DFT results

Crystal; Symmetry; Functional; Volume [Å³/atom]; measured
CaMoO3; Pnma, No. 62; r²SCAN; 11.8; volume 11.84 Å³/atom (diffraction)
MgPt5Al2; I4/mmm; PET-OMat-S (machine-learned potential); 15.1; -